Simulation summary

| Formula | Space group | Case | Functional | Remark | Result |
|---|---|---|---|---|---|
| Cu2AgSbSe4(103) | I-42m | - | r2SCAN+rVV10 | - | surface energy 0.5 J/m² |
| CuPt7Pd2Sb2 | Cmmm | - | r²SCAN | - | colour CIELAB (L*) 84; colour CIELAB (a*) 0.00; colour CIELAB (b*) 1; colour CIELAB (C*) 1 |
| Ge28As37Se35 glass (at.%) | - | - | r²SCAN | a learned potential made the glass | static dielectric constant 14.496 |
| Pd2MgLaGe2 | P-3m1 | - | r²SCAN | - | bulk modulus 100 GPa |
| rutile tin dioxide | - | N–In defect pair (N_O–In_Sn) | r²SCAN | at or just beyond a band edge in HSE06 | transition level above valence band (-1/-2) 2.30 eV |
| GaGeSe | R-3m | - | r2SCAN+rVV10 shifted to the HSE06 gap | - | refractive index at long wavelengths 3.02; electronic permittivity 9.14; refractive index at 589 nm 3.32; birefringence at long wavelengths 0.078; birefringence at 589 nm 0.020; onset of direct absorption at 1 per μm 1.15 eV |
| ZnRh6Fe | P4/mmm | - | r²SCAN | - | elastic constant (C11) 305 GPa; elastic constant (C12) 209 GPa; elastic constant (C13) 199 GPa; elastic constant (C33) 305 GPa; elastic constant (C44) 136 GPa; elastic constant (C66) 144 GPa |
| TiHf2N3 | I4/mmm | - | r²SCAN | - | formation energy -1.9 eV per atom |
| SnZn2Zr2 | Cmmm | - | r2SCAN+rVV10+SOC | - | volume 19 Å³ per atom |
| Rh4Zr3Hf | P4/mmm | - | r²SCAN | - | reflectance (450 nm) 34 %; reflectance (550 nm) 38 %; reflectance (633 nm) 50 %; reflectance (650 nm) 52 % |
| K3H2F | P-3m1 | - | mBEEF | - | volume 22 Å³ per atom |
| GaCoSe3 | Pnma | - | r2SCAN+SOC | - | valence spin splitting 0.00 meV; valence spin splitting coefficient α 0.00 eV Å; conduction spin splitting 0.00 meV; conduction spin splitting coefficient α 0.00 eV Å |
| VAl3O7(10-1) | C2 | - | r²SCAN | - | surface ionization energy 7.4 eV |
| GaBi2O5 | C2/c | - | r²SCAN | - | bulk modulus 87 GPa |
| SmNa3Br6 | R-3 | Sm self-interstitial (Sm_i) | r2SCAN+rVV10 with HSE06 band edges | 4f levels left out | transition level above valence band (+3/+2) 2.92 eV; transition level below conduction band (+3/+2) 2.66 eV; transition level above valence band (+2/+1) 3.72 eV; transition level below conduction band (+2/+1) 1.87 eV; transition level above valence band (+1/0) 4.36 eV; transition level below conduction band (+1/0) 1.23 eV |
| Al2MgGeN4 | Pmn2_1 | - | a hybrid's calculation of manganese's light (HSE06 ΔSCF on r2SCAN+U's structure, scaled to measurement) | - | energy of Mn²⁺'s emission 2.036 eV |